{"formula": "Ta2V4Si3C3", "sg": "C2/c", "xc": "r²SCAN", "volume [Å³ per atom]": 12}
{"formula": "Fe5Gd3O12 garnet", "xc": "r²SCAN+U", "volume [Å³ per atom]": 12, "experimental value": "volume 12.12 Å³/atom (diffraction)"}